B1 neodymium antimonide, p-type carriers | r2SCAN+SOC (remark: The undoped crystal's own electrons and holes change the coefficient by 10 μV/K or more up to 10²¹ per cm³ at 300 K, up to 10²¹ at 600 K and up to 10²¹ at 900 K, and the second set's often at heavier doping and lower temperature too. Those values, of which some even have their sign reversed, hang on the overlap, and on giving electrons and holes the same relaxation time. r2SCAN can close a real gap. In the DFT code and without spin-orbit coupling, HSE06 gives these bands no gap) | Seebeck coefficient at 900 K (doping 1e+18 per cm³): -20 μV/K | Seebeck coefficient at 900 K (doping 1e+19 per cm³): -19 μV/K | Seebeck coefficient at 900 K (doping 1e+20 per cm³): -16 μV/K | Seebeck coefficient at 900 K (doping 1e+21 per cm³): 29 μV/K
delafossite cuprous chromite | PBE0 | spin moment of Cr: 2.46 μB [experimental value: ordered moment 2.8 μB (for Cr, give or take 0.2, the largest moment of an elliptical helix, at 5 K, by neutron diffraction, on a single crystal)]
AlCrW in P3m1, no. 156 | DFT-r2SCAN | interband ε2 (0.5 eV): 8.7 | interband ε2 (0.75 eV): 18 | interband ε2 (1 eV): 33 | interband ε2 (1.25 eV): 40 | interband ε2 (1.5 eV): 39 | interband ε2 (2 eV): 30
Nd2O2S in P-3m1 | DFT-HSE06 (remark: 4f moments left out) | net magnetic moment: 0.00 μB per atom
CaCo3P2 in C2/m | r2SCAN+SOC | spin magnetisation: 0.35 T
HO₂Tl in Pmn2₁, no. 31 | DFT-r2SCAN | energy above hull: 0.0 meV/atom | cohesive energy: 3.41 eV/atom | density: 8.72 g/cm³ | formation energy with spin-orbit coupling: -0.861 eV/atom
GeTe₅Y₅ in C2/m, no. 12 | r2SCAN+rVV10 | interband ε2 (3 eV): 8.5 | interband ε2 (5 eV): 8.5
Pd₂Ti in I4/mmm, no. 139, uniaxial strain ∥ [100]: +3% | DFT-HSE06 (remark: doubtful) | energy relative to the unstrained cell: -5.353 meV/atom